Calculated properties

Compound, Space group, System, Functional, Remark, Result, observed
LaBiOS2, P4/nmm, -, r²SCAN+rVV10, -, density-of-states mass of the electrons 1.15 mₑ; electron mass in the lightest direction 0.14 mₑ; electron mass in the heaviest direction 11.47 mₑ; electrons' distance to the next band at their edge 0.12 eV; density-of-states mass of the holes 1.17 mₑ; hole mass in the lightest direction 0.16 mₑ, -
CoNiSi4, R-3m, "Cu substituting for Si (10-fold site), 1 in 16", PBE, -, lattice constant a 3.808 Å; lattice constant c 18.73 Å; mean distance from the doped site to its 10 nearest neighbours 2.550 Å; change in volume per atom 0.551 %, -
hcp elemental magnesium, "P63/mmc, hexagonal", -, r²SCAN+D3(BJ), doubtful, mean Fermi velocity 9.171 10⁵ m/s, -
half-Heusler lithium zinc phosphide, -, -, PET-OMAD-S (machine-learned potential), -, longitudinal speed of sound in a polycrystal 6.109 km/s; transverse speed of sound in a polycrystal 3.795 km/s; elastic Debye temperature 502.8 K, -
cubic neodymium zirconium oxide, "Fd-3m, cubic", -, r²SCAN, -, density 6.30 g/cm³; energy above competing phases -27 meV/atom, density = 6.34 g/cm³
tetragonal CuAlSn2P4, "I-42m, tetragonal", -, r²SCAN+rVV10, -, calculated least direct gap 0.83 eV, -
TiTaGe2, P4/mmm, -, PBE, doubtful, mean Fermi velocity 4.126 10⁵ m/s, -
tetragonal MgCoMnF6, "P42nm, tetragonal", -, r²SCAN+U, -, volume 11.9 Å³/atom, -
2H-aluminium nitride, -, "(10-10) facet, 8.1 Å thin film", HSE06@PBE, -, surface ionization energy 6.52 eV, "AlN (P63mc): surface ionisation energy = 9.5 eV (air-exposed epitaxial film, unchanged after sputter and anneal, synchrotron ARUPS)"
Mn2CoSnN, P4/mmm, -, r²SCAN, -, net moment 0.27 μB/atom, -
cubic B4As3N, "P-43m, cubic", -, PBEsol, -, shear modulus (Hill average) 148.2 GPa; Young's modulus (Hill average) 344.2 GPa; highest zone-centre vibration of the computed cell 808.7 cm⁻¹; energy of mixing from BN and BAs in the F-43m structure 446.6 meV/atom; Poisson's ratio (Hill average) 0.161; Vickers hardness (empirical estimate) 22.38 GPa, -
hexagonal platinum monogermanide, "P63/mmc, hexagonal", -, r²SCAN, -, width of the hyperbolic range of photon energy 0.00 eV; chroma C* 2; lightness L* 81; redness a* 0.00; yellowness b* -2; least plasma energy over polarisations 6.56 eV, -
trigonal Be2BiCl, "P3m1, trigonal", -, LDA, -, volume 19.8 Å³/atom, -
orthorhombic indium monobromide, "Cmcm, orthorhombic", -, r²SCAN, -, volume 32.5 Å³/atom, volume = 32.67 Å³/atom (diffraction)
tetragonal Ta5C4, "I4/m, tetragonal", -, PBE, -, net moment 0.00 μB/atom, -
orthorhombic Fe2RhCl6, "Pnnm, orthorhombic", -, a study of an altermagnet's splitting in HSE06 (with r²SCAN+rVV10's k-mesh correction), -, mean altermagnetic splitting in HSE06 0.032 eV, -
cubic Os2TaGa, "Fm-3m, cubic", -, PBE, -, net moment 0.00 μB/atom, -
monoclinic dithallium carbonate, "C2/m, monoclinic", "(010) biaxial strain, ε = +4.5%", HSE06@PBE, -, calculated band gap 3.57 eV, -
monoclinic MoO2(TeO3), "P21, monoclinic", -, r²SCAN+rVV10, -, energy of formation -1.66 eV/atom, -
monoclinic PoTe2O6, "P21/c, monoclinic", -, r²SCAN+D4, -, "lowest optical vibration at Γ -96 cm⁻¹; highest vibration at Γ, with the longitudinal shift 746 cm⁻¹", -
orthorhombic BaSr2IrO5, "Immm, orthorhombic", -, r²SCAN, -, energy of formation -2.37 eV/atom, -
Fe2VO3F3, P1, -, r²SCAN+U, -, largest atomic moment 3.79 μB; magnetisation 0.00 T; lead of parallel spins over the best other order -71 meV per magnetic atom, -
tetragonal thallium(I) tetrachloroaluminate, "I41/a, tetragonal", -, HSE06, -, calculated least direct gap 5.85 eV, -
cubic LiPt6Sb, "Fm-3m, cubic", -, r²SCAN, -, mean absorption of a small sphere in water from 700 to 1350 nm 3.9 μm² per μm³; mean absorption of a small sphere in water from 400 to 700 nm 11.4 μm² per μm³, -